At the PBEsol+SOC level, ZrPtZn (space group P-62m) (on the lattice of ZrPtAl) shows an electronic density of states near the Fermi level (within about 0.2 eV) of 0.652 states/eV per atom. According to HSE06, MoNiAl (space group Imma) has an electronic density of states near the Fermi level (within about 0.2 eV) of 0.350 states/eV per atom. At the PBEsol level, A15 Nb₃Si shows an electronic density of states near the Fermi level (within about 0.2 eV) of 1.312 states/eV per atom. At the PBEsol level, cubic Laves phase NbCr₂ shows an electronic density of states near the Fermi level (within about 0.2 eV) of 1.167 states/eV per atom, a GH of 63.93 GPa, a Young's modulus (Voigt–Reuss–Hill average) of 176.6 GPa, a C11 of 321.5 GPa, a C12 of 210.9 GPa and a C44 of 70.46 GPa. When it is measured, the shear modulus is 79.6 GPa (experiment quoted from Chu et al. 1995) and the Young's modulus is 214.1 GPa (experiment quoted from Chu et al. 1995). At the PBEsol level, In₂BiSe (space group R-3m) shows an electronic density of states near the Fermi level (within about 0.2 eV) of 0.419 states/eV per atom and a Fermi-surface average of vF of 8.704 10⁵ m/s. At the r²SCAN level, PbZnTe₂ (space group R-3m) (at 1.5 GPa) shows an electronic density of states near the Fermi level (within about 0.2 eV) of 0.123 states/eV per atom. At the LDA level, β-MoB (space group Cmcm) shows an electronic density of states near the Fermi level (within about 0.2 eV) of 0.454 states/eV per atom and a Fermi-surface average of vF of 5.766 10⁵ m/s. At the r²SCAN level, Hf₂Ir (space group I4/mmm) shows an electronic density of states near the Fermi level (within about 0.2 eV) of 0.538 states/eV per atom and a Fermi-surface average of vF of 4.407 10⁵ m/s. At the LDA level, the (110) surface of Ti3NbFe2 (space group P4/mmm) (8.3 Å film) shows an electronic density of states near the Fermi level (within about 0.2 eV) of 0.924 states/eV per atom. According to LDA, CaFeNiAs₂ (100) (space group I-4m2) (7.9 Å film) (remark: not the ground state) has an electronic density of states near the Fermi level (within about 0.2 eV) of 0.912 states/eV per atom, a spin polarisation of the electronic states near the Fermi level of -27.35 % and a maximum site-projected spin moment of 1.569 μB. According to HSE06, YCo₂NiGa₄ (space group R-3m) has an electronic density of states near the Fermi level (within about 0.2 eV) of 0.372 states/eV per atom, a GH of 60.79 GPa, a Young's modulus (Voigt–Reuss–Hill average) of 156.1 GPa, a C11 of 240.9 GPa, a C12 of 100.2 GPa and a C13 of 68.16 GPa. At the WC level, Fe₃Co₄Ga (space group P4/mmm) shows an electronic density of states near the Fermi level (within about 0.2 eV) of 0.570 states/eV per atom, a spin polarisation of the electronic states near the Fermi level of -37.06 % and a maximum site-projected spin moment of 2.743 μB. At the HSE06 level, Fe₂Pd₃Ni₃ (space group Pmmm) (-3% biaxial strain in the (001) plane, other dimensions held) shows an electronic density of states near the Fermi level (within about 0.2 eV) of 0.241 states/eV per atom, a spin polarisation of the electronic states near the Fermi level of -17.89 % and a maximum site-projected spin moment of 3.598 μB. At the r2SCAN+D3(BJ)+SOC level, AgSn₄Se₅ (110) (space group I4/m) (13.0 Å film) shows an electronic density of states near the Fermi level (within about 0.2 eV) of 0.327 states/eV per atom. According to r²SCAN, Hf4C2AsS (space group P-6m2) has an electronic density of states near the Fermi level (within about 0.2 eV) of 0.327 states/eV per atom. At the MS0 level, LuLaO₂ (space group R-3m) shows an electronic density of states near the Fermi level (within about 0.2 eV) of 0.184 states/eV per atom.